Computed values

Crystal & Space group & System & Method & Remark & Result & experiment \\
\hline
HfNbGa$_2$ & Amm2, No. 38 & - & r2SCAN & - & real dielectric function ε$_1$(633 nm) 4.2; absorptive part ε$_2$ of the complex permittivity for 633 nm light 19 & - \\
TaRu$_7$ & P$\bar{6}$m2, No. 187 & - & r2SCAN & - & average linear thermal expansion coefficient at room temperature 6.6 10⁻⁶/K; average linear thermal expansion coefficient between 300 and 1000 K 7.0 10⁻⁶/K; α$_L$ (full QHA, 300 K) 6.9 10⁻⁶/K; electronic contribution to the thermal expansion coefficient 0.1 10⁻⁶/K; average Gruneisen parameter at room temperature 2.15; (∂P/∂T)_V at room temperature 6.1 MPa/K & - \\
ZnAl$_5$ & Amm2, No. 38 & - & r2SCAN & - & DOS(E$_F$) 0.37 per eV per atom & - \\
BaAg$_2$In & P6$_3$/mmc, No. 194 & - & r2SCAN & - & DOS(E$_F$) 0.56 per eV per atom & - \\
Zn$_5$Te$_4$Se & P3m1, No. 156 & - & r²SCAN+rVV10 & - & G-modulus 25.2 GPa; Young's modulus 65.4 GPa; Poisson ratio (ν) 0.30; ρ$_{calc}$ 5.64 g/cm^3; bulk modulus B 54.3 GPa; universal anisotropy index A^U 0.27 & - \\
BaMg$_2$AsBi & P3m1, No. 156 & - & PET-OMat-S (machine-learned potential) & - & volume 31.3 Å^3/atom & - \\
Zr$_5$Te$_4$ & I4/m, No. 87 & - & r2SCAN & - & relative volume increase due to zero-point motion 0.32 % of volume; average atomic volume at room temperature 25.71 Å^3/atom; crystal density (300 K) 6.94 g/cm^3; B$_{static}$ 72 GPa; bulk modulus of elasticity at 0 K 71 GPa; bulk modulus of elasticity at room temperature 69 GPa & volume = 24.74 Å³/atom (293 K, diffraction) \\
baddeleyite-type HfO$_2$ & - & pair made of Hf-site Ta and a N interstitial defect & HSE06 & Ta_Hf–N_i can rearrange into a lower defect & metastable (2+/+) charge transition level above the VBM 2.25 eV; metastable (2+/+) charge transition level below the CBM 3.43 eV; metastable (+/0) charge transition level above the VBM 2.11 eV; metastable (+/0) charge transition level below the CBM 3.58 eV; metastable (0/−) charge transition level above the VBM 4.18 eV; metastable (0/−) charge transition level below the CBM 1.51 eV & - \\
InCrS3 & P21/m & - & HSE06 & - & calculated single-layer band gap 2.18 eV & - \\
CsAgMgTe2 & I-4m2 & - & r²SCAN+rVV10 shifted to the HSE06 gap & - & ordinary refractive index at 589 nm 2.61; refractive index at 589 nm for light polarized along c 2.59 & - \\
Fe2Co3 & R-3m & (0001) surface, 4.0 Å film & HSE06 & - & net magnetization 2.41 μ_B/atom & - \\
a-TaO$_{2.14}$N$_{0.24}$/SiGe$_3$ heterojunction & - & - & r²SCAN with hybrid band edges & a learned potential made the glass; this method failed its lab check & conduction-edge offset (TaO2.14N0.24 relative to SiGe3) 0.939 eV; valence-edge offset (hole barrier) 3.028 eV & - \\